Simulation summary

- YbCoH4 [Cmcm]: DFT-r2SCAN volume per atom 8 A^3/atom
- monoclinic S4TaY [P2/m]: BEEF-vdW volume per atom 25 A^3/atom
- CaBr4 [P-1]: DFT-PBEsol volume per atom 31 A^3/atom
- PtS [P42/mmc]: WC volume per atom 18 A^3/atom; vs measured: volume = 18.36 Å³/atom (diffraction)
- orthorhombic Au2Ca3Ga9 [Immm]: DFT-r2SCAN volume per atom 19 A^3/atom
- L12 Rh3Ta: DFT-PBEsol volume per atom 14 A^3/atom; vs measured: volume = 14.38 Å³/atom (diffraction)
- monoclinic IrNi3 [C2/m]: DFT-PBEsol volume per atom 11 A^3/atom
- cubic Co2Mg3 [P4132]: DFT-r2SCAN volume per atom 16 A^3/atom
- tetragonal AlRu2Ti [P4/mmm]: DFT-r2SCAN volume per atom 14 A^3/atom
- CuBSeS [P-4]: DFT-r2SCAN volume per atom 15 A^3/atom
- InGa2AlSb4 [P-42m]: DFT-r2SCAN volume per atom 31 A^3/atom
- orthorhombic Al3MgRh2 [Cmcm]: DFT-r2SCAN volume per atom 17 A^3/atom
- B1 InN, uniaxial [110] strain of -3%: SevenNet-l3i5 (machine-learned potential) volume per atom 13 A^3/atom; vs measured: unstrained InN (P63mc): volume = 15.39 Å³/atom (diffraction)
- FeVW6Se16 [Pmm2]: r2SCAN+rVV10 volume per atom 21 A^3/atom
- trigonal BeNa2P2Pb [P3m1], -1% (0001) biaxial strain: DFT-r2SCAN volume per atom 21 A^3/atom
- orthorhombic ordered GaP0.75As0.25 [Pmm2]: DFT-PBEsol volume per atom 21 A^3/atom
- monoclinic F8IO2Sb [P21/c], at 8 GPa: r2SCAN+D3(BJ) volume per atom 11 A^3/atom; vs measured: F8IO2Sb (P21/c) at ambient pressure: volume = 14.60 Å³/atom (diffraction)
- monoclinic ordered CrSe0.25S1.75 [Cm]: rVV10 volume per atom 17 A^3/atom
- Bi3SbTe6 [R3m]: DFT-HSE06 volume per atom 36 A^3/atom
- tetragonal BaSSe2 [P-421m]: PET-OMat-S (machine-learned potential) volume per atom 29 A^3/atom
- monoclinic Al5Au7 [C2/m]: DFT-r2SCAN volume per atom 17 A^3/atom
- monoclinic Mg2O3V [P21/m]: r2SCAN+U volume per atom 10 A^3/atom
- cubic CrMoTiW [F-43m]: DFT-r2SCAN volume per atom 15 A^3/atom
- triclinic ordered Ba0.5Sr0.5HBr2 [P1], P1-ordered, unlike-pair fraction 50%: DFT-r2SCAN volume per atom 29 A^3/atom
- RbAuO2 [C2/m]: SevenNet-l3i5+D3(BJ) (machine-learned potential) volume per atom 19 A^3/atom; vs measured: RbAuO2 (Cmcm): volume = 20.89 Å³/atom (diffraction)
- orthorhombic As2Ca3PRbZn [Pmm2]: PET-OMAD-S (machine-learned potential) volume per atom 30 A^3/atom
- Ag2Cu2Al5In3 [Fmm2]: vdW-DF2 volume per atom 22 A^3/atom
- tetragonal CoNdRuSi2 [I-4m2]: DFT-r2SCAN volume per atom 16 A^3/atom
- YPt3B [P21/m]: DFT-r2SCAN volume per atom 16 A^3/atom
- Pd3Zn2In2 [C2/m]: DFT-r2SCAN volume per atom 17 A^3/atom
- orthorhombic CoFe4Pd6Pt7 [Amm2]: DFT-r2SCAN volume per atom 14 A^3/atom
- orthorhombic BaGa2Se2Te2 [Cccm]: DFT-PBEsol volume per atom 31 A^3/atom